intermetallic PtRh2Zn [Cmmm] | PBEsol+DMFT | Sommerfeld constant: 9.928 mJ/(mol K²)
intermetallic TaCoIr [P6_3/mmc] | PBEsol+DMFT | Sommerfeld constant: 6.024 mJ/(mol K²)
Co [P6/mmm] | PBEsol+DMFT | Sommerfeld constant: 23.20 mJ/(mol K²); vs experimental value: Co (P63/mmc): Sommerfeld coefficient = 4.73 mJ/(mol K²) (low-temperature specific heat)
copper gold gallium sulfide (Cu2AuGaS4) [I-42m] | PBEsol+DMFT | Sommerfeld constant: 17.560 mJ/(mol K²)
LaNiGe3 [I4mm] | PBEsol+DMFT | Sommerfeld constant: 2.810 mJ/(mol K²)
Ir3TiAl4 [P2/m], on the lattice of Ir3CuAl4 | PBEsol+DMFT | Sommerfeld constant: 7.432 mJ/(mol K²)
A15 V3Au [Pm-3n] | PBEsol+DMFT | Sommerfeld constant: 38.256 mJ/(mol K²)
calcium cobalt arsenide (CaCo2As2) [P4/nmm], (100) face, 4.0 Å film | PBEsol+DMFT | Sommerfeld constant: 27.300 mJ/(mol K²)
Fe3Sn2 [R-3m], at 4.5 GPa | PBEsol+DMFT | Sommerfeld constant: 105.85 mJ/(mol K²)
3R-NbS2 [R3m], +1% uniaxial strain along [11-20] | PBEsol+DMFT | Sommerfeld constant: 7.587 mJ/(mol K²); vs experimental value: NbS2 (P63/mmc): Sommerfeld coefficient = 18.39 mJ/(mol K²) (below 10 K, from the heat capacity, on a polycrystal)
intermetallic RuCoCuGa [P4mm] | PBEsol+DMFT | Sommerfeld constant: 22.704 mJ/(mol K²)
intermetallic VPt3 [Pm-3m], (311) face, 4.7 Å film | PBEsol+DMFT | Sommerfeld constant: 9.916 mJ/(mol K²)
FeSi-type CrSi | PBEsol+DMFT | Sommerfeld constant: 9.096 mJ/(mol K²)
scandium titanium ruthenium boride (ScTiRu6B) [F-43m] | PBEsol+DMFT | Sommerfeld constant: 40.131 mJ/(mol K²)
zirconium cobalt antimonide (ZrCo2Sb2) [P-3m1], at 6 GPa | PBEsol+DMFT | Sommerfeld constant: 11.185 mJ/(mol K²)
V2CSe2 [R-3m], on the lattice of Nb2CSe2 | PBEsol+DMFT | Sommerfeld constant: 5.505 mJ/(mol K²)
rhenium titanium selenide (ReTiSe4) [Cmmm] | PBEsol+DMFT | Sommerfeld constant: 14.160 mJ/(mol K²)
intermetallic Hf4Ru5Zn [P4/mmm] | PBEsol+DMFT | Sommerfeld constant: 9.54 mJ/(mol K²)
intermetallic Nb3Ru [Fm-3m] | PBEsol+DMFT | Sommerfeld constant: 5.980 mJ/(mol K²)
titanium cobalt sulfide (Ti6CoS2) [P-62m], (10-10) face, 11.6 Å film | PBEsol+DMFT | Sommerfeld constant: 36.180 mJ/(mol K²)
magnesium palladium arsenide (Mg2Pd3As) [R-3m] | PBEsol+DMFT | Sommerfeld constant: 5.568 mJ/(mol K²)
ordered Ta0.375Nb0.625 [P4/mmm] | PBEsol+DMFT | Sommerfeld constant: 3.706 mJ/(mol K²)
Rh2AlInO8 [P-1] | PBEsol+DMFT | Sommerfeld constant: 25.85 mJ/(mol K²)
intermetallic Hf6CrPb2 [P-62m] | PBEsol+DMFT | Sommerfeld constant: 17.280 mJ/(mol K²)
tantalum niobium oxide (Ta2NbO6) [P4_2/mnm] | PBEsol+DMFT | Sommerfeld constant: 10.080 mJ/(mol K²)
intermetallic PdSn2 [Fm-3m], +3% uniaxial strain along [001], other dimensions held | PBEsol+DMFT | Sommerfeld constant: 2.955 mJ/(mol K²); vs experimental value: PdSn2 (I41/acd): Sommerfeld coefficient = 5.13 mJ/(mol K²) (at low temperatures, from the heat capacity, on a single crystal)
intermetallic Sc3Ru2Fe [P4/mmm], at 12 GPa | PBEsol+DMFT | Sommerfeld constant: 33.960 mJ/(mol K²)
vanadium selenide (VSe2) [P6_3/mmc], two-dimensional structure, 1 layer | PBEsol+DMFT | Sommerfeld constant: 16.194 mJ/(mol K²)
intermetallic TaNb3Ir5 [Imm2] | PBEsol+DMFT | Sommerfeld constant: 12.321 mJ/(mol K²)
intermetallic WCoPt [Imm2] | PBEsol+DMFT | Sommerfeld constant: 7.398 mJ/(mol K²)
intermetallic Zr2FeRh [Fm-3m] | PBEsol+DMFT | Sommerfeld constant: 13.652 mJ/(mol K²)
Ba2RuRhGe2 [P-4m2], +1% uniaxial strain along [100], other dimensions held | PBEsol+DMFT | Sommerfeld constant: 8.568 mJ/(mol K²)